When Ag3AsS3 (R3c) (-1.2% biaxial strain in the (0001) plane) is calculated with TPSS, the hole effective mass mh* harmonically averaged over directions is 0.557 mₑ.
When cubic OsZr (Pm3̄m, No. 221) is calculated with PET-OMAD-S (machine-learned potential), the cell volume per atom is 17.1 Å^3/atom. Experimentally, OsZr (Pm-3m) has a volume of 17.37 Å³/atom (diffraction).
When orthorhombic CLaNRu (Pmmm, No. 47) is calculated with r2SCAN+rVV10, the enthalpy of formation is -0.35 eV/atom.
We ran r2SCAN on tetragonal Cl₂KTl (P4/mmm, No. 123) and found that its ion-clamped dielectric constant is 3.30.